Calculations on orthorhombic Au3 Cu2 Sn1 [Cmmm] with HSE06 yield a calculated Eg of 0.00 eV.
Calculations on trigonal Ni1 O6 Sn1 Te1 [P-31c] with HSE06 yield a calculated Eg of 2.32 eV.
Calculations on triclinic Cl12 Ni1 Ta2 [P-1] (-2.4% uniaxial strain along [100]) with evGW0@r2SCAN yield a calculated Eg of 4.59 eV.
With HSE06, we obtain for β-zinc diphosphide [P21/c] a calculated Eg of 1.44 eV. In the lab, it shows a band gap of 1.6 eV (a direct gap, at an unstated temperature, from exciton absorption spectra).
Calculations on orthorhombic tantalum(IV) oxide (TaO2) [Pbca] with HSE06 yield a calculated Eg of 0.48 eV. Experiment gives TaO2 (P42/mnm) a band gap of 0.3 eV (film, spectroscopic ellipsometry).
With LMBJ, we obtain for monoclinic C4 Te6 [P21/c] a calculated Eg of 0.65 eV.
Calculations on rhombohedral C2 Mo1 Zr1 [R-3m] with r2SCAN yield a calculated Eg of 0.00 eV.
With HSE06, we obtain for cubic Fe1 Nb1 O6 Pb2 [Fm-3m] (remark: not the ground state) a calculated Eg of 2.53 eV. Experiment gives PbFe0.5Nb0.5O3 (perovskite, Cm) a band gap of 2.67 eV (ceramic).
Calculations on orthorhombic Mn1 Se5 Ta2 [Cmcm] with HSE06 yield a calculated Eg of 0.00 eV.
With HSE06, we obtain for monoclinic Ag3 Ga1 La2 O6 [C2/m] a calculated Eg of 3.22 eV.
Calculations on rhombohedral Br6 Ge1 Na2 Sn1 [R3] with HISS (remark: doubtful: the cell's symmetry or starting geometry may have kept it from a lower structure) yield a calculated Eg of 2.48 eV.
Calculations on monoclinic ordered Ba3As1.5P0.5 [Cm] with LDA yield a calculated Eg of 0.70 eV.
Calculations on orthorhombic In5 La1 Pt2 [Immm] with r2SCAN yield a calculated Eg of 0.00 eV.
Calculations on PdSe2 [Pa-3] (at 6 GPa) with AM05 yield a calculated Eg of 0.00 eV. As measured, PdSe2 (distorted pyrite-type orthorhombic, Pbca) at ambient pressure has a band gap of 0.4 eV.
Calculations on orthorhombic Ge1 Zn3 Zr2 [Pmm2] with HSE06 yield a calculated Eg of 0.00 eV.
With HSE06+D3, we obtain for rhombohedral Ge1 Sb2 Se6 Si1 [R-3] (R-3 order with 0% unlike pairs) a calculated Eg of 0.96 eV.
With r2SCAN, we obtain for Hf2Zr4Ga3N3 [P1] a calculated Eg of 0.00 eV.
With HSE06, we obtain for C19H13N [P-1] a calculated Eg of 3.28 eV.
Calculations on Co45Pt15N8 [P-3m1] with r2SCAN yield a calculated Eg of 0.00 eV.
Calculations on tetragonal Al22 Cu1 Fe11 [P4mm] with r2SCAN yield a calculated Eg of 0.00 eV.
With HSE06, we obtain for tetragonal Cu1 Ge1 Mn2 S4 [I-42m] a calculated Eg of 0.09 eV.
Calculations on tetragonal Hf1 O20 Ta6 Te1 [P-4m2] with evGW0 yield a calculated Eg of 2.31 eV.
With evGW@r2SCAN, we obtain for rhombohedral O6 Pb1 Sc2 Sn1 [R-3] a calculated Eg of 5.34 eV.
Calculations on monoclinic Be1 Cl3 Cs1 [C2/m] with HSE06 yield a calculated Eg of 7.36 eV.
With HSE06, we obtain for tetragonal Cd2 F7 Rb3 [I4/mmm] a calculated Eg of 5.62 eV.
Calculations on tetragonal Heusler Rh2FeSb with r2SCAN yield a calculated Eg of 0.00 eV.
With HSE06, we obtain for orthorhombic Ca2 Mn1 O3 [Immm] (on the lattice of Ca2CuO3) a calculated Eg of 0.00 eV.
With N12-SX, we obtain for Mg2AlNbO6 [Fm-3m] a calculated Eg of 3.44 eV.
With G0W0 with spin-orbit coupling, we obtain for orthorhombic potassium perbromate (KBrO4) [Pnma] a calculated Eg of 7.85 eV.
Calculations on monoclinic Li1 Sc1 Sr1 Te3 [P21/m] with r2SCAN+rVV10 yield a calculated Eg of 0.89 eV.
Calculations on CdI2-type tin(IV) selenide with r2SCAN+D3(BJ) yield a calculated Eg of 0.92 eV. In the lab, it shows a band gap of 0.97 eV (CdI2 type, single crystal, 300 K, indirect, forbidden transitions, optical absorption edge).
With r2SCAN, we obtain for Hf5Se3S [Cm] a calculated Eg of 0.00 eV.